Computed values

At the r2SCAN+rVV10 level, LuAl3Se6 (space group No. 12) shows a mass density of 4.77 g/cc, a formation energy ΔEcp relative to the most competing phases of 40 meV atom⁻¹ and an E_coh of 4.43 eV per atom.
Measurements on AlAs (F-43m) find a highest zone-centre phonon of 363 cm⁻¹ (zinc blende, Raman). At the PBEsol level, zinc blende aluminum arsenide (space group No. 216) (remark: without LO-TO splitting) shows an ω_max(Γ) of 354 1/cm.
At the PBEsol level, B32 lithium aluminide shows a softest optical mode frequency at q = 0 (negative if unstable) of 272.0 1/cm.
At the r2SCAN level, NaP3 (space group No. 166) (remark: doubtful: it relaxed to a cell whose proportions differ from the given one's by over 8%) shows a V/N of 31.9 A^3/atom.
According to r2SCAN, MnRhBe2 (space group No. 225) has a V/N of 10.6 A^3/atom.
At the PBEsol level, Ba2N (dibarium nitride) (space group No. 166) (external pressure of 2 GPa) shows a N(E) within ~0.2 eV of EF of 0.691 states/eV per atom, an average band velocity magnitude at EF of 2.892 10⁵ m/s, a polarization-averaged intraband plasma energy of 2.494 eV, an intraband plasma frequency ωp (E ∥ ab) of 2.860 eV, a free-carrier plasma energy in the c direction of 1.517 eV and a mean ρ0 × λ over crystal directions of 24.10 10⁻¹⁶ Ω m².
According to strained cells' stresses (r2SCAN), La2SbH3 (space group No. 164) (temperature: 300, bands: hse06, carriers: holes, doping: 19) has a longitudinal modulus used as AMSET input of 112 GPa.
According to PBEsol, Mg3Sb2 (space group P-3m1) (at 1 GPa) (remark: without LO-TO splitting) has an ω_max(Γ) of 251 1/cm.
According to r2SCAN+rVV10, NaYCr2N4 (space group No. 82) has a V/N of 12.6 A^3/atom.
At the r2SCAN level, Li6NBr3 (space group No. 14) shows a mass density of 2.77 g/cc, a formation energy ΔEcp relative to the most competing phases of 17 meV atom⁻¹ and an E_coh of 3.05 eV per atom.
According to PBEsol, D022 niobium trialuminide (uniaxial strain ε = -2% along [110]) (remark: doubtful) has a bulk resistivity at room temperature of 20.1 μΩ·cm.
According to r2SCAN+rVV10, CsSeO2F (space group P21/m) has a net magnetic moment μ of 0.00 Bohr magnetons per atom.
As measured, unstrained PdCu (Pm-3m) has a resistivity of 5.48 μΩ cm (polycrystal, 295 K, resistometry). According to PBEsol, B2 PdCu (space group No. 221) (-1.2% (001) biaxial strain) has a softest optical mode frequency at q = 0 (negative if unstable) of 221.1 1/cm, a phonon resistivity ρph perpendicular to c at room temperature of 4.442 μΩ·cm, a phonon resistivity ρph parallel to c at room temperature of 4.586 μΩ·cm, a λep of 0.116 and an electron mean free path at room temperature of 27.33 nm.
According to r2SCAN, ZrSiC2 (space group No. 160) (external pressure of 5 GPa) has a V/N of 13.0 A^3/atom.
According to r2SCAN, LaNi2B2 (space group No. 139) (without spin polarization) has a bulk elastic modulus of 124 GPa.
According to r2SCAN+rVV10, Ag3InSe2I2 (space group No. 115) has a mass density of 5.74 g/cc, a formation energy ΔEcp relative to the most competing phases of 25 meV atom⁻¹ and an E_coh of 2.92 eV per atom.
When FeTe2 (Pnnm) is measured, the formation enthalpy is -17.2 kcal/mol (298 K). According to PBE, pyrite-type iron ditelluride (space group No. 205) has a formation energy per atom of -0.12 eV per atom.
At the r2SCAN level, GdCoGe (space group No. 62) shows a V/N of 18.0 A^3/atom.
At the r2SCAN level, NbOsO4 (space group No. 65) (uniaxial strain ε = +1% along [100]) shows an a-axis lattice constant of 6.896 angstrom, a unit-cell edge length b of 6.890 angstrom, a mass density of 8.495 g/cc, an avg. NN distance rNN of 2.011 angstrom, a min. O–1NN distance of 2.011 angstrom and a maximum first-shell O–neighbour separation r_max of 2.026 angstrom.
At the r2SCAN+U+rVV10 level, Cs3MgMn2Cl9 (space group No. 160) shows a spin polarisation of the current along its most favourable direction of 0.0 %, a maximum altermagnetic spin splitting of 0.00 eV and a mean altermagnetic band splitting of 0.000 eV.
At the r2SCAN+U level, CaFeO3 (calcium ferrate(IV)) (space group No. 167) shows a formation energy per atom of -2.22 eV per atom.
At the r2SCAN+rVV10 level, KNi2TeO6 (space group Ama2) shows a mass density of 4.39 g/cc, a formation energy ΔEcp relative to the most competing phases of 7 meV atom⁻¹ and an E_coh of 4.38 eV per atom.
According to PBEsol, minrecordite CaZnC2O6 has a softest optical mode frequency at q = 0 (negative if unstable) of 127.9 1/cm, a lattice thermal conductivity (κxx + κyy + κzz)/3 at room temperature of 3.879 W/(m K), a κL perpendicular to c at room temperature of 4.095 W/(m K), a lattice contribution to the c-axis thermal conductivity at room temperature of 3.448 W/(m K) and a mean κ_lat of the monoisotopic crystal at room temperature of 3.902 W/(m K).
According to r2SCAN, HfTa2B2C (space group No. 65) has a net magnetic moment μ of 0.00 Bohr magnetons per atom.
When Na (Im-3m) is measured, the shear modulus is 2.53 GPa and the Young's modulus is 3.9 GPa (polycrystal, 295 K, nanoindentation). According to r2SCAN, hexagonal close-packed sodium has a N(E) within ~0.2 eV of EF of 0.454 states/eV per atom, an average band velocity magnitude at EF of 10.96 10⁵ m/s, a shear modulus (VRH average) of 2.92 GPa, an isotropic Young's modulus in the Voigt–Reuss–Hill (VRH) scheme of 7.77 GPa, a C11 of 12.59 GPa and a C12 of 7.75 GPa.
According to PBE0@PBE, NaNbN2 (space group No. 166) has a calculated VBM–CBM gap of 2.71 eV.
According to r2SCAN, KCd4P3 (space group No. 38) has a net magnetic moment μ of 0.00 Bohr magnetons per atom.
At the PBE0 level, CdPbS2 (space group No. 115) (keeping the CdHgS2 lattice) shows a calculated Eg^dir of 2.336 eV.
According to SevenNet-0 (machine-learned potential), TiNi2Pt (space group No. 225) has a formation energy per atom of -0.54 eV per atom.
According to r2SCAN+rVV10, NaAlB2O5 (space group No. 1) has a formation energy per atom of -2.72 eV per atom.
According to r2SCAN, Cs2TeO4 (cesium tellurate) (space group No. 12) has a formation energy per atom of -1.52 eV per atom.
Experiment gives Bi2Se3 (R-3m) a formation enthalpy of -33.9 kcal/mol (298 K, free-energy function of solid estimated, Knudsen effusion). At the HSE06+D3 level, Bi2Se3 (space group C2/m) shows a formation energy per atom of -0.38 eV per atom.